DFT results

K$_{2}$LiTiAs$_{2}$ in Ibam, temp. 600 K by r²SCAN+rVV10 → frequency below which heat is carried (50%) 55 cm-1, frequency below which heat is carried (90%) 123 cm-1
MgCdMnTe$_{3}$ in P3m1 by DFT-r2SCAN → Curie Weiss temperature -234 K
BaPt$_{3}$Si in P4mm by DFT-r2SCAN → permittivity at 633 nm (ε2) 20
BiSe2 in C2/m by r²SCAN+SOC (remark: The undoped crystal's own electrons and holes change the coefficient by 10 μV/K or more up to 10¹⁸ per cm³ at 600 K and up to 10¹⁹ at 900 K, and the second set's often at heavier doping and lower temperature too. Those values hang on the gap, and on giving electrons and holes the same relaxation time. r2SCAN usually makes a gap too narrow. HSE06 gives these bands a gap of 0.99 eV) → undoped conductivity over relaxation time (best conducting, 600 K) 0.0097 ×10¹⁸ per Ω m s, undoped conductivity over relaxation time (best conducting, 900 K) 0.20 ×10¹⁸ per Ω m s, undoped conductivity over relaxation time (second, 600 K) 0.0049 ×10¹⁸ per Ω m s, undoped conductivity over relaxation time (second, 900 K) 0.098 ×10¹⁸ per Ω m s, undoped conductivity over relaxation time (third, 600 K) 0.0038 ×10¹⁸ per Ω m s, undoped conductivity over relaxation time (third, 900 K) 0.077 ×10¹⁸ per Ω m s
HoCoGa$_{5}$ in P4/mmm by DFT-r2SCAN → shear modulus 62.2 GPa, Young's modulus 154 GPa, Poisson ratio 0.24, density 8.11 g/cm³, hydrostatic bulk modulus 98.5 GPa, universal anisotropy index 0.08
rhombohedral silver bismuth diselenide by r²SCAN+SOC (remark: The undoped crystal's own electrons and holes change the coefficient by 10 μV/K or more up to 10¹⁸ per cm³ at 300 K, up to 10¹⁹ at 600 K and up to 10²⁰ at 900 K, and the second set's often at heavier doping and lower temperature too. Those values hang on the gap, and on giving electrons and holes the same relaxation time. r2SCAN usually makes a gap too narrow. HSE06 gives these bands a gap of 0.38 eV) → undoped conductivity over relaxation time (300 K) 0.041 ×10¹⁸ per Ω m s, undoped conductivity over relaxation time (600 K) 1.2 ×10¹⁸ per Ω m s, undoped conductivity over relaxation time (900 K) 4.9 ×10¹⁸ per Ω m s
C$_{5}$FeO$_{5}$ in C2/c, at p = 3 GPa by rVV10 (remark: without LO-TO splitting) → highest zone-center phonon 2088 cm⁻¹; vs observed: C5FeO5 (C2/c) at ambient pressure: highest zone-centre phonon 2116 cm⁻¹ (120 K, Raman spectroscopy)
C$_{22}$H$_{42}$N$_{4}$NiO$_{6}$ in P$\bar{1}$ by r²SCAN+rVV10 → field gradient Vzz (Ni) 7.73 ×10²¹ V/m², field gradient's asymmetry (Ni) 0.13, quadrupole coupling size (Ni) 30.3 MHz, highest NQR line (Ni) 15.2 MHz